Compound & Space group & Theory & Calculated band gap [eV] & expt. \\
\hline
cadmium(II) chloride & R3̄m, no. 166 & HSE06 hybrid DFT & 4.9 & band gap = 6.4 eV (single crystal, near-normal-incidence reflectance) \\